DFT results

ordered In₀.₅Al₀.₅P (I-42d), In-site Mg (Mg_In), optimal growth conditions for forming the defect
functional: r2SCAN with HSE06 band edges
ΔEf(q = +1) with the Fermi energy at the VBM: 2.23 eV
ΔEf(q = 0) with the Fermi energy at the VBM: 1.47 eV
ΔEf(q = -1) with the Fermi energy at the VBM: 1.52 eV

In₂Au₄CaBa (R-3m)
functional: r2SCAN
stiffness coefficient c11: 106 GPa
stiffness coefficient c12: 57.6 GPa
stiffness coefficient c13: 38.7 GPa
stiffness coefficient c33: 43.2 GPa
stiffness coefficient c44: 20.5 GPa
stiffness coefficient c14: -5.2 GPa

ZB indium arsenide, As-site Sn (Sn_As), optimal growth conditions for forming the defect
functional: r2SCAN+rVV10 with HSE06 band edges
remark: further charges may be stable
ΔEf(q = +1) with the Fermi energy at the VBM: 0.97 eV
ΔEf(q = 0) with the Fermi energy at the VBM: 0.97 eV
ΔEf(q = -1) with the Fermi energy at the VBM: 1.47 eV

SnAuTi₄C₂ (P-6m2)
functional: PBEsol+DMFT
largest paramagnetic-state d-shell local moment at long times: 0.115 μ_B
maximum equal-time d-shell moment: 1.579 μ_B
m*/m_band: 1.108

Fe₃Sr₄O₁₀ (I4/mmm)
functional: r2SCAN+U
theoretical density: 5.45 g/cm3
energy above the convex hull of competing phases: -2 meV/atom
N(EF): 0.10 per eV per atom

Mn₂Ge (0001) (P6₃/mmc), a half-occupied layer of Mn termination above MnGe and Mn
functional: r2SCAN
mean surface energy γ: 1.22 J m-2
mean direction-averaged surface stress (tensile positive): 0.8 N/m

CaCu4P2 (P42/mnm), interstitial Cl
functional: r2SCAN
remark: with the framework broken
binding energy of a single interstitial Cl atom: -2.15 eV

Cu5GeP (P4/mmm)
functional: r2SCAN
imaginary part of the interband dielectric function at 0.5 eV: 43
imaginary part of the interband dielectric function at 0.75 eV: 31
imaginary part of the interband dielectric function at 1 eV: 16
imaginary part of the interband dielectric function at 1.25 eV: 13
imaginary part of the interband dielectric function at 1.5 eV: 9.4
imaginary part of the interband dielectric function at 2 eV: 8.2

Zr₂P₃S (P4mm)
functional: r2SCAN
real part ε1 of the complex permittivity for 633 nm light: 12
imaginary part of the relative permittivity at 633 nm: 23

Zn₄Ag₃RbF₁₂ (Im-3)
functional: r2SCAN
dNN(Zn–F): 2.03 Å
dNN(Ag–F): 2.45 Å
dNN(Rb–F): 2.86 Å

rhombohedral arsenic, (0001) in-plane biaxial strain of -2.4%
functional: r2SCAN+D3(BJ)
remark: without LO-TO splitting
top zone-centre optical mode: 277 cm⁻¹
experimental value: unstrained As (A7, R-3m): highest zone-centre phonon = 257 cm⁻¹ (A1g mode, approximate, Raman spectroscopy)

Rb2CoF4 (I4/mmm)
functional: r2SCAN+U
energy above the convex hull: 0.0 meV/atom
theoretical density: 4.33 g/cm3

V₂Ca₃Si₃O₁₂ (P-1)
functional: r2SCAN+U
logarithmic derivative of the magnetic moment with respect to volume: 0.11
bulk modulus (K): 156 GPa

AlYBa₂O₅ (P2₁/m)
functional: HSE06
computed smallest valence-to-conduction band separation at the same k-point: 5.11 eV
computed Eg (with SOC): 5.09 eV

cubic Ca₃PN(110)/cubic ZnS(110)
functional: r2SCAN+rVV10
interfacial work of separation: 0.94 J m-2
minimum atom–atom distance between film and substrate: 1.96 Å
interface dipole potential: -2.71 eV

Au₃Pd₂Am (P6/mmm)
functional: r2SCAN
absolute value of the spin moment μS at the Am site (SOC included): 6.21 μ_B

R-phase bismuth ferrite, strained +5.4% in shear between [0001] and [11-20]
functional: r2SCAN+rVV10
largest on-site spin moment: 3.864 μ_B
energy difference ΔE with respect to the unstrained lattice: 4.538 meV/atom
shear component of the stress tensor: 2.196 GPa
experimental value: BiFeO3 (R3c): ordered moment = 3.9 μB (for Fe, give or take 0.2, including the spin that spreads onto neighbouring oxygen, at 5 K, by inelastic neutron scattering, on a single crystal)

Rb₄Th₂P₆Se₁₈ (P-1), missing Se atom (v_Se), most favourable growth environment for this defect, position 2i, (x, y, z) = (0.27, 0.03, 0.98)
functional: r2SCAN+rVV10 with HSE06 band edges
remark: further charges may be stable; From another starting structure this defect rearranged the whole cell, so a lower form exists, its energies are upper limits, and its levels may be wrong
energy of defect formation with the Fermi level at the gap centre: 0.35 eV

ordered Ba₀.₅Sr₁.₅Ge (Pmc2₁)
functional: r2SCAN
Ba-site Vzz: 5.95 ×10²¹ V/m²
asymmetry parameter of the electric field gradient at Ba: 0.37
Ba quadrupolar coupling constant CQ (absolute value): 33.9 MHz
max. NQR freq. (Ba): 17.3 MHz

1T-germanium diiodide
functional: MS2
computed Eg: 2.20 eV
experimental value: band gap = 2.59 eV (optical measurement)

Ag2NiCr3Se8 (R-3m)
functional: r2SCAN
highest phonon frequency ω_max: 283 cm⁻¹
average phonon frequency ⟨ω⟩: 160 cm⁻¹
ΘD from the first moment of the phonon DOS: 308 K
widest phononic band gap: 0 cm⁻¹
zero-point vibrational energy: 29.8 meV/atom
specific heat cv at 298 K: 0.310 J/(g K)

BiSr₄PI₂ (P2/m)
functional: r2SCAN+rVV10
CBM effective mass: 0.43 m0

ordered Hg₀.₅Zn₀.₅S (P-4m2)
functional: HSE06 with spin–orbit coupling
Seebeck coefficient at zero doping and T = 900 K: -553 uV/K

GaNi₄Hf (F-43m)
functional: r2SCAN
gallium 4p occupation number per atom: 2.6
band center ε_4p − EF of occupied Ga states: -4.13 eV